Calculated properties

Q: What does r2SCAN+rVV10 give for Y₂Te₃ (yttrium sesquitelluride) (C2/m, no. 12)?
A: The bulk over shear modulus is 1.52, the longitudinal sound speed is 3.58 km/s, the transverse sound speed is 2.12 km/s, the mean sound speed is 2.35 km/s, the Debye temperature is 215 K and the minimum lattice thermal conductivity is 0.41 W/(m K).

Q: What does r²SCAN give for LiMoO2(AsO4) (Pna21)?
A: The bulk over shear modulus is 1.42, the longitudinal sound speed is 5.71 km/s, the transverse sound speed is 3.44 km/s, the mean sound speed is 3.80 km/s, the Debye temperature is 503 K and the minimum lattice thermal conductivity is 1.4 W/(m K).

Q: What does r²SCAN give for Mo₂Co₅Rh (Amm2, no. 38) (remark: metallic, and in good metals electrons carry most of the heat)?
A: The bulk over shear modulus is 1.94, the longitudinal sound speed is 6.22 km/s, the transverse sound speed is 3.44 km/s, the mean sound speed is 3.83 km/s, the Debye temperature is 498 K and the minimum lattice thermal conductivity is 1.4 W/(m K).

Q: What does r²SCAN give for CaVMnP2 (I-4m2) (remark: metallic, and in good metals electrons carry most of the heat)?
A: The bulk over shear modulus is 2.01, the longitudinal sound speed is 5.00 km/s, the transverse sound speed is 2.73 km/s, the mean sound speed is 3.05 km/s, the Debye temperature is 349 K and the minimum lattice thermal conductivity is 0.86 W/(m K).

Task: estimate the r²SCAN result for La₂CrO₆ (C2/c, no. 15).
Answer: bulk over shear modulus 2.91, longitudinal sound speed 5.36 km/s, transverse sound speed 2.60 km/s, mean sound speed 2.92 km/s, Debye temperature 359 K and minimum lattice thermal conductivity 1.0 W/(m K)

Q: What does r²SCAN give for K₃Lu(PO₄)₂ (potassium lutetium double phosphate) (P2₁/m, no. 11)?
A: The bulk over shear modulus is 1.47, the longitudinal sound speed is 4.95 km/s, the transverse sound speed is 2.96 km/s, the mean sound speed is 3.28 km/s, the Debye temperature is 401 K and the minimum lattice thermal conductivity is 1.0 W/(m K).

Task: estimate the r²SCAN result for YCu₂Si (Cmcm, no. 63) (remark: metallic, and in good metals electrons carry most of the heat).
Answer: bulk over shear modulus 2.50, longitudinal sound speed 5.12 km/s, transverse sound speed 2.62 km/s, mean sound speed 2.93 km/s, Debye temperature 345 K and minimum lattice thermal conductivity 0.90 W/(m K)

Q: What does r²SCAN give for Y2MgIr4Ga3 (P-4m2) (remark: metallic, and in good metals electrons carry most of the heat)?
A: The bulk over shear modulus is 5.33, the longitudinal sound speed is 4.02 km/s, the transverse sound speed is 1.56 km/s, the mean sound speed is 1.77 km/s, the Debye temperature is 200 K and the minimum lattice thermal conductivity is 0.57 W/(m K).

Task: estimate the r²SCAN result for Re₇B₃ (P6₃mc, no. 186) (remark: metallic, and in good metals electrons carry most of the heat).
Answer: bulk over shear modulus 2.51, longitudinal sound speed 5.65 km/s, transverse sound speed 2.88 km/s, mean sound speed 3.23 km/s, Debye temperature 421 K and minimum lattice thermal conductivity 1.2 W/(m K)
As measured, it has a Debye temperature of 359 K (hexagonal non-centrosymmetric P63mc, calorimetric, low-temperature specific heat).

Task: estimate the r²SCAN result for La₂ScPd₄Ga₃ (P4̄m2, no. 115) (remark: metallic, and in good metals electrons carry most of the heat).
Answer: bulk over shear modulus 4.91, longitudinal sound speed 3.99 km/s, transverse sound speed 1.60 km/s, mean sound speed 1.81 km/s, Debye temperature 197 K and minimum lattice thermal conductivity 0.54 W/(m K)

Q: What does r2SCAN+U give for melilite-type Ba₂CoGe₂O₇?
A: The bulk over shear modulus is 2.44, the longitudinal sound speed is 5.05 km/s, the transverse sound speed is 2.60 km/s, the mean sound speed is 2.91 km/s, the Debye temperature is 342 K and the minimum lattice thermal conductivity is 0.89 W/(m K).

Task: estimate the r²SCAN result for Mn5Si (Amm2) (remark: metallic, and in good metals electrons carry most of the heat).
Answer: bulk over shear modulus 1.37, longitudinal sound speed 5.40 km/s, transverse sound speed 3.29 km/s, mean sound speed 3.63 km/s, Debye temperature 457 K and minimum lattice thermal conductivity 1.2 W/(m K)

Q: What does r²SCAN give for double perovskite Sr₂CeIrO₆?
A: The bulk over shear modulus is 2.82, the longitudinal sound speed is 5.60 km/s, the transverse sound speed is 2.75 km/s, the mean sound speed is 3.09 km/s, the Debye temperature is 381 K and the minimum lattice thermal conductivity is 1.1 W/(m K).

Task: estimate the r²SCAN result for AgBS₂ (P2₁, no. 4).
Answer: bulk over shear modulus 2.71, longitudinal sound speed 3.65 km/s, transverse sound speed 1.82 km/s, mean sound speed 2.04 km/s, Debye temperature 227 K and minimum lattice thermal conductivity 0.57 W/(m K)

Task: estimate the r²SCAN result for Nb₂NiRh (P4/mmm, no. 123) (remark: metallic, and in good metals electrons carry most of the heat).
Answer: bulk over shear modulus 3.34, longitudinal sound speed 5.62 km/s, transverse sound speed 2.60 km/s, mean sound speed 2.93 km/s, Debye temperature 355 K and minimum lattice thermal conductivity 1.0 W/(m K)

Q: What does r²SCAN give for Ca2Ni4GaGe3 (P-4m2) (remark: metallic, and in good metals electrons carry most of the heat)?
A: The bulk over shear modulus is 2.59, the longitudinal sound speed is 5.10 km/s, the transverse sound speed is 2.57 km/s, the mean sound speed is 2.89 km/s, the Debye temperature is 340 K and the minimum lattice thermal conductivity is 0.89 W/(m K).

Task: estimate the r²SCAN result for CaYAu₂In₄ (Amm2, no. 38) (remark: metallic, and in good metals electrons carry most of the heat).
Answer: bulk over shear modulus 1.92, longitudinal sound speed 3.81 km/s, transverse sound speed 2.11 km/s, mean sound speed 2.35 km/s, Debye temperature 246 K and minimum lattice thermal conductivity 0.55 W/(m K)

Q: What does r²SCAN give for SrCaZn₂F₈ (I4̄, no. 82)?
A: The bulk over shear modulus is 3.53, the longitudinal sound speed is 4.85 km/s, the transverse sound speed is 2.20 km/s, the mean sound speed is 2.48 km/s, the Debye temperature is 310 K and the minimum lattice thermal conductivity is 0.91 W/(m K).

Q: What does r²SCAN give for HfFeIrGa (F4̄3m, no. 216)?
A: The bulk over shear modulus is 1.89, the longitudinal sound speed is 4.79 km/s, the transverse sound speed is 2.66 km/s, the mean sound speed is 2.97 km/s, the Debye temperature is 361 K and the minimum lattice thermal conductivity is 0.94 W/(m K).

Q: What does r2SCAN+rVV10 give for C₉H₁₄ClNO₄S₂ (P1̄, no. 2)?
A: The bulk over shear modulus is 1.70, the longitudinal sound speed is 3.74 km/s, the transverse sound speed is 2.14 km/s, the mean sound speed is 2.38 km/s, the Debye temperature is 334 K and the minimum lattice thermal conductivity is 0.99 W/(m K).

Task: estimate the r2SCAN+rVV10 result for stibnite Sb2S3 (Pnma).
Answer: bulk over shear modulus 1.70, longitudinal sound speed 3.35 km/s, transverse sound speed 1.92 km/s, mean sound speed 2.13 km/s, Debye temperature 218 K and minimum lattice thermal conductivity 0.47 W/(m K)
Measurements on it find a Debye temperature of 310 K (orthorhombic).

Task: estimate the r²SCAN result for CaMgNi2Ge2 (P-3m1) (remark: metallic, and in good metals electrons carry most of the heat).
Answer: bulk over shear modulus 1.68, longitudinal sound speed 5.27 km/s, transverse sound speed 3.04 km/s, mean sound speed 3.37 km/s, Debye temperature 391 K and minimum lattice thermal conductivity 0.96 W/(m K)

Q: What does r2SCAN+rVV10 give for Ba₄Te₂SeS (P2/m, no. 10)?
A: The bulk over shear modulus is 1.74, the longitudinal sound speed is 3.65 km/s, the transverse sound speed is 2.08 km/s, the mean sound speed is 2.31 km/s, the Debye temperature is 204 K and the minimum lattice thermal conductivity is 0.38 W/(m K).

Task: estimate the r²SCAN result for CaYMg₆ (Amm2, no. 38) (remark: metallic, and in good metals electrons carry most of the heat).
Answer: bulk over shear modulus 3.23, longitudinal sound speed 4.86 km/s, transverse sound speed 2.27 km/s, mean sound speed 2.56 km/s, Debye temperature 257 K and minimum lattice thermal conductivity 0.60 W/(m K)